Calculated properties

Formula; Symmetry; Case; Functional; Remark; Result; experiment
tetragonal SrSnO3; I4/mcm; +1.5% biaxial strain in the (001) plane; HSE06; -; "lattice constant a 5.761 Å; lattice constant c 8.137 Å; density 6.256 g/cm³; mean distance to the nearest neighbour 2.167 Å; shortest distance from O to its first shell of neighbours 2.034 Å; longest distance from O to its first shell of neighbours 2.074 Å"; unstrained SrSnO3 (perovskite, Pnma): density = 6.434 g/cm³ (from unit-cell volume)
In3BiTe2; I4/mmm; -; r2SCAN; -; "lattice constant a 4.425 Å; lattice constant c 18.64 Å; density 7.359 g/cm³; mean distance to the nearest neighbour 3.061 Å"; -
MoRu5Al4; P4/mmm; Al-site Cd (CdAl) (8-fold site), site fraction 1/16; r2SCAN; -; "lattice constant a 3.002 Å; lattice constant c 15.23 Å; mean distance from the doped site to its 8 nearest neighbours 2.671 Å; change in volume per atom 1.221 %"; -
magnesia (MgO); Fm-3m; -; rev-vdW-DF2; -; lattice constant a 4.231 Å; a = 4.213 Å (face-centred cubic)
MnFePt2; I-4m2; -; r2SCAN; -; "lattice constant a 3.750 Å; lattice constant c 8.170 Å; density 14.48 g/cm³; mean distance to the nearest neighbour 2.651 Å"; -
indium monobromide (InBr); Cmcm; biaxially strained by -4.5% in the (010) plane; PBEsol; -; "lattice constant a 4.266 Å; lattice constant b 12.56 Å; lattice constant c 4.278 Å; density 5.643 g/cm³; mean distance to the nearest neighbour 3.056 Å; shortest distance from Br to its first shell of neighbours 3.056 Å"; "InBr (Cmcm): a = 4.46, b = 12.39, c = 4.73 Å (diffraction, on the paper's own axes); unstrained InBr (Cmcm): density = 4.98 g/cm³"
Ti3TaC2N2; R-3m; -; r2SCAN; -; "lattice constant a 3.056 Å; lattice constant c 29.90 Å; density 7.756 g/cm³; mean distance to the nearest neighbour 2.146 Å; shortest distance between two atoms 2.132 Å"; -
Fr2Au6Se3S; Cm; -; PBEsol; -; "lattice constant a 15.22 Å; lattice constant b 6.226 Å; lattice constant c 10.76 Å; density 8.719 g/cm³; mean distance to the nearest neighbour 2.609 Å; β of the conventional cell 134.9 °"; -
Mo3VS4Te4; Pm; Te-site As (As_Te) (site 3 of 4), site fraction 1/8; r²SCAN+D3(BJ); -; "lattice constant a 5.807 Å; lattice constant b 3.346 Å; lattice constant c 12.94 Å; mean distance from the doped site to its 3 nearest neighbours 2.559 Å; change in volume per atom -1.880 %"; -
Zr2PbGeS6Se2; Cm; biaxially strained by +1% in the (100) plane; r²SCAN+D3(BJ); -; "lattice constant a 14.09 Å; lattice constant b 3.720 Å; lattice constant c 10.93 Å; density 4.711 g/cm³; mean distance to the nearest neighbour 2.391 Å; shortest distance from Zr to its first shell of neighbours 2.623 Å"; -
pyrite-type stannic oxide; -; Sn-site Mo (MoSn), 25% Mo substitution; r2SCAN; -; "lattice constant a 5.084 Å; mean distance from the doped site to its 6 nearest neighbours 2.044 Å; change in volume per atom -0.998 %"; -
ScIn3N4; Pm-3m; -; r2SCAN; -; "lattice constant a 4.630 Å; density 7.450 g/cm³; mean distance to the nearest neighbour 2.315 Å"; -
Tl2InBi3; P4/mmm; -; r2SCAN; -; "lattice constant a 3.978 Å; lattice constant c 11.95 Å; density 10.11 g/cm³; mean distance to the nearest neighbour 3.325 Å"; -
Ga6P5Sb; P3m1; -; r2SCAN; -; "lattice constant a 3.922 Å; lattice constant c 19.44 Å"; -
C5H4N2O3S2; P-1; at 2 GPa; HSE06+D3; -; "lattice constant a 5.666 Å; lattice constant b 7.218 Å; lattice constant c 8.686 Å; density 2.099 g/cm³; mean distance to the nearest neighbour 1.230 Å; shortest distance from N to its first shell of neighbours 1.011 Å"; C5H4N2O3S2 (P-1): a = 5.833, b = 7.459, c = 9.197 Å (293 K, X-ray diffraction, on the paper's own axes)
1T-hafnium(IV) telluride; -; -; r²SCAN+D3(BJ); -; "lattice constant a 3.967 Å; lattice constant c 6.758 Å; density 7.820 g/cm³; mean distance to the nearest neighbour 2.878 Å; shortest distance from Hf to its first shell of neighbours 2.878 Å; longest distance from Hf to its first shell of neighbours 2.878 Å"; a = 3.95, c = 6.69 Å (1T)
silver aluminum disulfide (AgAlS2); P3m1; -; HSE06; -; "lattice constant a 3.519 Å; lattice constant c 6.858 Å; density 4.492 g/cm³; mean distance to the nearest neighbour 2.413 Å; mean distance from Al to its 6 nearest neighbours 2.419 Å"; "a = 3.5, c = 6.84 Å (diffraction); AgAlS2 (chalcopyrite, I-42d): density = 3.94 g/cm³"
ZnSeO3; Pbca; -; BLYP; -; "lattice constant a 7.265 Å; lattice constant b 11.723 Å; lattice constant c 7.826 Å"; a = 6.225, b = 11.976, c = 7.188 Å (diffraction, on the paper's own axes)
HgZn3SeTe3; R3m; Hg-site Al (AlHg) (site 2 of 2), 16.7% Al substitution; r2SCAN; -; "lattice constant a 4.308 Å; lattice constant c 85.42 Å; mean distance from the doped site to its 4 nearest neighbours 2.615 Å; change in volume per atom -0.507 %"; -
YSc4In3N8; Cm; O substituting for N (site 7 of 8), 1 in 16; r2SCAN; -; "lattice constant a 10.27 Å; lattice constant b 4.641 Å; lattice constant c 9.193 Å; mean distance from the doped site to its 6 nearest neighbours 2.349 Å; change in volume per atom -0.088 %"; -
Ca2In; Cmcm; -; r2SCAN; doubtful: the cell's symmetry or starting geometry may have kept it from a lower structure; "lattice constant a 3.856 Å; lattice constant b 18.52 Å; lattice constant c 5.550 Å; density 3.267 g/cm³; mean distance to the nearest neighbour 3.299 Å; shortest distance from In to its first shell of neighbours 3.298 Å"; -
barium nickel tantalate (Ba3NiTa2O9); P-3m1; -; PBE0; -; "lattice constant a 5.754 Å; lattice constant c 7.080 Å"; a = 5.755, c = 7.075 Å (diffraction)
Eu3Cu3Sb4; I-43d; -; PBE+U; -; lattice constant a 9.973 Å; -
Cs3ReO4; Imm2; -; HSE06; -; "lattice constant a 6.653 Å; lattice constant b 9.522 Å; lattice constant c 6.440 Å"; -